DFT results

We ran DFT (r2SCAN) on Ba<sub>2</sub>Au<sub>3</sub>In<sub>4</sub>Sb (space group P-4m2) and found that its mean atomic volume is 27.4 Å³ per atom. When WPt<sub>2</sub>SSe<sub>5</sub> (space group P3m1) is calculated with r2SCAN+rVV10, the mean atomic volume is 21.2 Å³ per atom. When Ga<sub>2</sub>SnSe<sub>4</sub> (space group Cccm) is calculated with r2SCAN+rVV10, the mean atomic volume is 25.4 Å³ per atom. When KAmPo<sub>2</sub> (space group R-3m) is calculated with r2SCAN+rVV10, the mean atomic volume is 39.1 Å³ per atom. When NaC6 (space group P-6m2) is calculated with DFT (r2SCAN), the mean atomic volume is 10.9 Å³ per atom. When MoNbCN (space group P4/mmm) is calculated with PET-OMat-S (machine-learned potential), the mean atomic volume is 10.8 Å³ per atom. When In<sub>2</sub>PaVO<sub>8</sub> (space group Cmmm) is calculated with DFT (r2SCAN), the mean atomic volume is 12.6 Å³ per atom. We ran PET-OMat-S (machine-learned potential) on cubic cesium tungsten bromide Cs₂WBr₆ (space group Fm-3m) and found that its mean atomic volume is 37.9 Å³ per atom. Experiment gives it a volume of 34.34 Å³/atom (diffraction).